First-principles data

[HSE06@PBE] B1 SrO, (111) plane strained biaxially by +0.5%: calculated band gap = 5.01 eV [measured: unstrained SrO (Fm-3m): band gap 6.0 eV]
[HSE06@PBE] N2 Si1 Zn1 in R3m: calculated band gap = 2.22 eV
[DFT (PBE)] Al1 Sb1 in P-6m2: calculated band gap = 0.00 eV [measured: Al1 Sb1 (phase not stated): band gap 1.6 eV (indirect, conduction minimum at X)]
[DD-r2SCANH with spin-orbit coupling] Bi1 Ga1 O3 in R3c: calculated band gap = 4.39 eV
[PBE0] ordered AlAs0.5P0.5 in P-4m2: calculated band gap = 2.59 eV
[HSE06 hybrid DFT] Zn2GeSe4 in I-42m: calculated band gap = 2.55 eV
[r2SCAN+U] distorted inverse spinel LiCuVO4: calculated band gap = 1.13 eV [measured: optical gap 2.15 eV (single crystal, along b, ellipsometry on cooling)]
[DFT (PBE)] thortveitite (Sc2Si2O7) in C2/m: calculated band gap = 4.33 eV
[HSE06 hybrid DFT] N3 Na1 in Pmmn: calculated band gap = 5.67 eV
[DFT (PBEsol)] Al1 In2 N4 Sc1 in I-4m2: calculated band gap = 0.84 eV
[r2SCAN meta-GGA] B2 Li3 O6 Sc1 in P21/c: calculated band gap = 5.28 eV
[r2SCAN meta-GGA] O6 P2 Zn1 in I-42m, NM calculation: calculated band gap = 5.86 eV